Computed values

TiSiC₂ (#156), under biaxial strain of -1.5% in the (0001) plane
functional: GGA-PBEsol
remark: doubtful
static dielectric constant: 19.9

wurtzite gallium(III) nitride, P = 6 GPa
functional: GGA-PBE
static dielectric constant: 10.3
expt.: GaN (P63mc) at ambient pressure: static permittivity = 9 (300 K)

VFeBi (#216)
functional: GGA-PBEsol
remark: doubtful
static dielectric constant: 64.8

Pb(N₃)Cl (#11)
functional: r2SCAN+rVV10
static dielectric constant: 33.0

corundum-type indium sesquioxide (#167), under biaxial strain of +2.4% in the (0001) plane
functional: GGA-PBE
remark: doubtful
static dielectric constant: 15.6

tetragonal germanium oxide, uniaxially strained by +0.75% along [001]
functional: GGA-PBEsol
static dielectric constant: 13.9
expt.: unstrained GeO2 (P42/mnm): static permittivity = 14.5 (single crystal, in the basal plane, infrared reflectance)

cubic perovskite CsHgF3 (Pm-3m)
functional: r²SCAN
static dielectric constant: 11.8

MgCdZnO3 (Imm2), -3% uniaxial strain along [100]
functional: GGA-PBE
remark: doubtful
static dielectric constant: 9.9